Computed values

Q: What does HSE06+D3 give for LuScH2Br4 (space group P-6m2)?
A: The atomic volume is 20.8 Å³/atom.

Q: What does PET-OMat-S (machine-learned potential) give for Cu4ZnCdSn2S8 (space group C2) (-2% biaxial strain in the (001) plane)?
A: The atomic volume is 20.6 Å³/atom.

Q: What does DFT (r2SCAN) give for BaCu2Zn (space group R-3m)?
A: The atomic volume is 22.3 Å³/atom.

Task: estimate the DFT (r2SCAN) result for LiLaNiSi (space group F-43m).
Answer: atomic volume 17.1 Å³/atom

Q: What does r²SCAN+rVV10 give for PbIn2ThTe4 (space group P2/m)?
A: The atomic volume is 35.3 Å³/atom.

Task: estimate the hybrid DFT (HSE06) result for TiS (space group P-6m2).
Answer: atomic volume 14.5 Å³/atom
Experimentally, TiS (R-3m) has a volume of 14.86 Å³/atom (diffraction).

Task: estimate the DFT (r2SCAN) result for Hf2Pt9Ga (space group P4/mmm).
Answer: atomic volume 15.7 Å³/atom

Q: What does DFT (PBEsol) give for NbCu4 (space group I4/m)?
A: The atomic volume is 12.6 Å³/atom.

Task: estimate the PET-OMAD-S (machine-learned potential) result for Hf2ZrC2 (space group R-3m).
Answer: atomic volume 14.9 Å³/atom

Task: estimate the DFT (r2SCAN) result for CeHS (space group P63/mmc).
Answer: atomic volume 17.4 Å³/atom

Task: estimate the DFT (r2SCAN) result for ferroelectric LiNbO3 (space group R3c) (+2.4% uniaxial strain along [0001]).
Answer: atomic volume 10.7 Å³/atom
When unstrained LiNbO3 (R3c) is measured, the volume is 10.62 Å³/atom (293 K, diffraction).

Q: What does DFT (r2SCAN) give for HfHgTe2 (space group P3m1)?
A: The atomic volume is 35.3 Å³/atom.

Q: What does DFT (r2SCAN) give for ZnPb2Sn3Te5Se (space group Cm)?
A: The atomic volume is 33.2 Å³/atom.

Q: What does r²SCAN0 give for cesium metaphosphate (space group I-4)?
A: The atomic volume is 18.4 Å³/atom.

Task: estimate the DFT (r2SCAN) result for Ni12Pd2Ge7 (space group P-6).
Answer: atomic volume 12.3 Å³/atom

Q: What does DFT (r2SCAN) give for Fe5Ga (space group C2/m)?
A: The atomic volume is 12.0 Å³/atom.

Task: estimate the PET-OMat-S (machine-learned potential) result for CaPtSn (space group P213).
Answer: atomic volume 26.5 Å³/atom

Q: What does DFT (r2SCAN) give for YPdAs (space group P-62m)?
A: The atomic volume is 19.3 Å³/atom.

Q: What does r²SCAN+D3(BJ) give for C2H6N10S2 (space group P-1) (-0.5% biaxial strain in the (001) plane)?
A: The atomic volume is 10.4 Å³/atom.

Q: What does DFT (PBEsol) give for BaHBr2 (space group P2/m)?
A: The atomic volume is 27.7 Å³/atom.

Task: estimate the DFT (r2SCAN) result for CaNi2GeAs (space group I4mm).
Answer: atomic volume 16.3 Å³/atom

Q: What does hybrid DFT (HSE06) give for Au2InCuSb2 (space group R3m)?
A: The atomic volume is 23.0 Å³/atom.

Task: estimate the r²SCAN+U result for BaLa3Mn4O12 (space group Im-3m).
Answer: atomic volume 11.9 Å³/atom

Task: estimate the MACE-MPA-0 (machine-learned potential) result for CsCl-type IrAl.
Answer: atomic volume 13.6 Å³/atom

Task: estimate the DFT (r2SCAN) result for copper monoselenide (space group P4/nmm).
Answer: atomic volume 19.6 Å³/atom
In experiments on CuSe (P63/mmc), the volume is 19.31 Å³/atom (diffraction).

Task: estimate the PET-OMAD-S (machine-learned potential) result for HfNbRuZn (space group I4/mmm).
Answer: atomic volume 16.3 Å³/atom

Q: What does DFT (r2SCAN) give for HgNb6Te8 (space group P-3)?
A: The atomic volume is 24.8 Å³/atom.

Task: estimate the MACE-MPA-0 (machine-learned potential) result for MoNiB2 (space group Pnma).
Answer: atomic volume 9.1 Å³/atom

Q: What does DFT (PBEsol) give for Ti2Pt3Ni3 (space group Pmmm) (+1% uniaxial strain along [010])?
A: The atomic volume is 13.1 Å³/atom.

Q: What does DFT (r2SCAN) give for Ti3MnRu2O (space group Fd-3m)?
A: The atomic volume is 13.3 Å³/atom.

Q: What does MACE-MPA-0 (machine-learned potential) give for potassium hexachlorotantalate(IV) (space group Fm-3m)?
A: The atomic volume is 29.1 Å³/atom.
In the lab, it shows a volume of 27.72 Å³/atom (293 K, diffraction).

Q: What does DFT (r2SCAN) give for ZrNbIn2 (space group P4/mmm)?
A: The atomic volume is 20.6 Å³/atom.